First-principles data

a learned potential, harmonic, on a structure that the potential relaxed and DFT didn't run on RuB₄ (P4₂/nmc) finished: first phononic band gap edge ratio from a machine-learned interatomic potential (upper/lower, 1 when there is no gap) = 1.21, zero-point vibrational energy (ZPVE) from a machine-learning interatomic potential = 96.8 meV per atom, vibrational entropy at 298 K by a learned potential = 48.0 J/(mol K)
PET-MAD, harmonic, on a structure that the potential relaxed and DFT didn't run on ZnGa2SiO6 (P2/m) finished: first phononic band gap edge ratio from a machine-learned interatomic potential (upper/lower, 1 when there is no gap) = 1.06, zero-point vibrational energy (ZPVE) from a machine-learning interatomic potential = 78.8 meV per atom, vibrational entropy at 298 K by a learned potential = 160 J/(mol K)
PET-MAD, harmonic, on a structure that the potential relaxed and DFT didn't run on Ni3AlSn (P2/m) finished: first phononic band gap edge ratio from a machine-learned interatomic potential (upper/lower, 1 when there is no gap) = 1.03, zero-point vibrational energy (ZPVE) from a machine-learning interatomic potential = 37.3 meV per atom, vibrational entropy at 298 K by a learned potential = 145.0 J/(mol K)
a learned potential, harmonic, on a structure that the potential relaxed and DFT didn't run on V2O5 (C2/m) finished: first phononic band gap edge ratio from a machine-learned interatomic potential (upper/lower, 1 when there is no gap) = 1.12, zero-point vibrational energy (ZPVE) from a machine-learning interatomic potential = 78.2 meV per atom, vibrational entropy at 298 K by a learned potential = 129.5 J/(mol K) [experiment: V2O5 (Pmmn): standard entropy = 131 J/(mol K) (298.15 K, evaluated compilation)]
PET-MAD, harmonic, on a structure that the potential relaxed and DFT didn't run on Sr2Zn2SiN4 (C2/c) finished: first phononic band gap edge ratio from a machine-learned interatomic potential (upper/lower, 1 when there is no gap) = 1.04, zero-point vibrational energy (ZPVE) from a machine-learning interatomic potential = 63.2 meV per atom, vibrational entropy at 298 K by a learned potential = 206.1 J/(mol K)
PET-MAD, harmonic, on a structure that the potential relaxed and DFT didn't run on Hf₃In₂Ga (P4/mmm) finished: first phononic band gap edge ratio from a machine-learned interatomic potential (upper/lower, 1 when there is no gap) = 1, zero-point vibrational energy (ZPVE) from a machine-learning interatomic potential = 21.8 meV per atom, vibrational entropy at 298 K by a learned potential = 247.8 J/(mol K)
PET-MAD, harmonic, on a structure that the potential relaxed and DFT didn't run on TaNbSi₂N₆ (C2/c) finished: first phononic band gap edge ratio from a machine-learned interatomic potential (upper/lower, 1 when there is no gap) = 1.03, zero-point vibrational energy (ZPVE) from a machine-learning interatomic potential = 92.5 meV per atom, vibrational entropy at 298 K by a learned potential = 141 J/(mol K)
a learned potential, harmonic, on a structure that the potential relaxed and DFT didn't run on calcium ferrite-type MgAl2O4 (Pnma), element: Mg finished: first phononic band gap edge ratio from a machine-learned interatomic potential (upper/lower, 1 when there is no gap) = 1, zero-point vibrational energy (ZPVE) from a machine-learning interatomic potential = 87.2 meV per atom, vibrational entropy at 298 K by a learned potential = 82.6 J/(mol K), magnesium phonon band centre from a machine-learned interatomic potential = 286 1/cm, rms displacement of Mg along one axis at 298 K from a machine-learned potential = 0.077 Å [experiment: MgAl2O4 (spinel, Fd-3m): standard entropy = 19.3 cal/(mol K) (298 K)]